Calculated properties

* Br$_{6}$GaRb$_{2}$Ti (space group P2$_{1}$/c): r2SCAN+U+rVV10 formation energy per atom -1.49 eV atom⁻¹
* Sc$_{2}$Te$_{3}$(001)/PbS(110) interface: r2SCAN+rVV10 work of separation W$_{sep}$ 1.06 J/m^2, shortest interfacial contact distance 2.57 angstrom
* Sc/AlSb(110) stack: r2SCAN interface energy per unit area -1.19 J/m^2
* amorphous Te-Sb-Si-S (22 at.% Sb, 11 at.% Si and 8.7 at.% S, balance Te): r2SCAN+D3 (remark: a learned potential made the glass) energy of formation -0.066 eV atom⁻¹
* AgFe$_{4}$La$_{3}$O$_{12}$ (space group Pm): r2SCAN+U magnetic moment 0.00 μ_B/atom
* DyIrSi$_{3}$ (space group I4mm): r2SCAN with spin–orbit coupling (remark: The undoped crystal's own electrons and holes change the coefficient by 10 μV/K or more up to 10²¹ per cm³ at 300 K, up to 10²¹ at 600 K and up to 10²¹ at 900 K, and the second set's often at heavier doping and lower temperature too. Those values hang on the overlap, and on giving electrons and holes the same relaxation time. In the DFT code and without spin-orbit coupling, HSE06 gives these bands no gap) undoped a-axis Seebeck coefficient at 300 K 2 μV/K, undoped a-axis Seebeck coefficient at 600 K 2 μV/K, undoped a-axis Seebeck coefficient at 900 K 1 μV/K, thermopower S (undoped, c direction, 300 K) 4 μV/K, thermopower S (undoped, c direction, 600 K) 7 μV/K, thermopower S (undoped, c direction, 900 K) 12 μV/K
* F$_{6}$InSbV (space group P3): r2SCAN largest single-site spin moment (m$_{max}$) 2.360 Bohr magnetons
* TlCaTeI (space group R3m): r2SCAN+rVV10 theoretical monolayer energy gap 2.78 eV, theoretical E$_{g}$,dir (monolayer) 2.96 eV
* KSnAs (space group P63mc), on the lattice of KSnSb: GW (G0W0@PBE) theoretical electronic band gap 0.39 eV; vs experiment: unstrained KSnAs (P63mc): optical gap 0.65 eV (from a Tauc plot for an indirect gap, at an unstated temperature, by diffuse reflectance)
* Ba$_{2}$Ca$_{3}$Mg$_{6}$Sr (space group C2/m): PBEsol atomic volume 33.8 Å³/atom
* PbHgZnTe3 (space group I4mm), at 4 GPa: HSE06 density of states N(E) averaged over approximately E$_{F}$ ± 0.2 eV 0.337 states/eV per atom
* CuSi (space group Immm), external pressure of 10 GPa: HSE06 lowest zone-center optical phonon frequency (negative if imaginary) 90.34 cm-1
* orthorhombic cesium perchlorate: r2SCAN ratio of bulk to shear moduli (K/G) 3.03, longitudinal sound velocity v$_{L}$ 2.57 km/s, transverse sound velocity 1.23 km/s, mean sound speed 1.38 km/s, T$_{D}$ 153 K, minimum lattice thermal conductivity 0.39 W/(m K)
* B$_{2}$Co$_{9}$Ge$_{4}$ (space group I-42m): r2SCAN free-carrier plasma frequency 2.78 eV, rms electron group velocity at E$_{F}$ 2.89 ×10⁵ m/s, electrical resistivity times electron MFP 22.3 ×10⁻¹⁶ Ω m², ω$_{p}$,min 1.97 eV, highest plasma frequency ω$_{p}$ in any direction 3.92 eV, ρ × λ (best axis) 12.5 ×10⁻¹⁶ Ω m²
* rock-salt PbTe (space group Fm-3m): BLYP atomic volume 38.2 Å³/atom; vs experiment: volume 29.18 Å³/atom (diffraction)
* sodium monouranate (Na$_{2}$UO$_{4}$) (space group I4/mmm): HSE06 theoretical electronic band gap 4.10 eV
* cinnabar-type mercuric selenide (space group P3$_{2}$21), $\mathrm{Hg_{Se}}$ defect, growth conditions most conducive to defect formation: r2SCAN+rVV10 with HSE06 band edges midgap formation energy 0.75 eV
* LiAlH4 (space group Pbcn): r2SCAN formation energy per atom -0.22 eV atom⁻¹; vs experiment: LiAlH4 (monoclinic, P21/c): formation enthalpy -117 kJ/mol (298.15 K)
* NpO$_{3}$Ra (space group Imma): r2SCAN energy separation to the next valence band of the same spin 0.00 eV
* calcite-type manganese(II) carbonate: vdW-DF3-opt2 (remark: in its own antiferromagnetic order) magnetic moment 0.00 μ_B/atom
* BGa$_{2}$N$_{5}$Y$_{2}$ (space group Imm2): r2SCAN lowest zone-center optical phonon frequency (negative if imaginary) -591.8 cm-1
* quadruple perovskite Cu$_{3}$Mn$_{4}$O$_{12}$Th: r2SCAN+U formation energy per atom -1.96 eV atom⁻¹
* wurtzite-derived N$_{3}$PZn$_{2}$, -1.2% [100] uniaxial strain: PET-OMAD-S (machine-learned potential) atomic volume 10.4 Å³/atom
* K3Au3Bi2 (space group R-3m): r2SCAN+rVV10 dE_g/dP -176 meV/GPa, theoretical band gap volume deformation potential 4.27 eV, theoretical V(∂E$_{g}$^dir/∂V) 4.27 eV, bulk modulus −V(∂P/∂V) 24.3 GPa
* CdO$_{4}$Sc$_{2}$ (space group P-42m): PBEsol (remark: without LO-TO splitting) highest-frequency Γ mode without LO–TO splitting 649 cm-1
* Nb3NiB7 (space group Cmcm): r2SCAN Nb-4d N(E$_{F}$) per eV per Nb atom 0.66, Ni-3d N(E$_{F}$) per eV per Ni atom 0.66, B-2p N(E$_{F}$) per eV per B atom 0.13
* Ga11O15N (space group P1): r2SCAN n-type DOS effective mass 0.26 m0, effective density of states in the conduction band at 300 K 3.3e+18 cm^-3, energy of the next conduction band above the lowest one 2.55 eV, hole effective mass m$_{h}$* 3.3 m0, hole density-of-states effective mass 6.4 m0, N$_{v}$ at 300 K 4.1e+20 cm^-3
* zirconium germanate (ZrGeO$_{4}$) (space group I4$_{1}$/a), $\mathrm{V_{O}}$[0] defect, O-rich chemical potentials: HSE06 energy of formation 4.22 eV
* silver gallium oxide (AgGaO$_{2}$) (space group I-42d): r2SCAN n-type DOS effective mass 0.22 m0, effective density of states in the conduction band at 300 K 2.5e+18 cm^-3, hole effective mass m$_{h}$* 3.4 m0, hole density-of-states effective mass 14 m0, N$_{v}$ at 300 K 1.4e+21 cm^-3, VB1–VB2 splitting 0.12 eV
* Ca2CuO2Cl2 (space group I4/mmm), at 300 K: r2SCAN median phonon mean free path for heat conduction 5.5 nm, median v$_{g}$ of heat-carrying phonons 3.2 km/s, median lifetime of heat-carrying phonons 1.8 ps
* IrNiScY (space group F-43m): r2SCAN free-carrier plasma frequency 5.51 eV, rms electron group velocity at E$_{F}$ 6.30 ×10⁵ m/s, electrical resistivity times electron MFP 10.4 ×10⁻¹⁶ Ω m²
* LaS$_{2}$Te$_{2}$Tl$_{2}$Y (space group P2/m): vdW-DF-cx (remark: doubtful: it includes the strain energy of another functional's geometry) formation energy per atom -1.31 eV atom⁻¹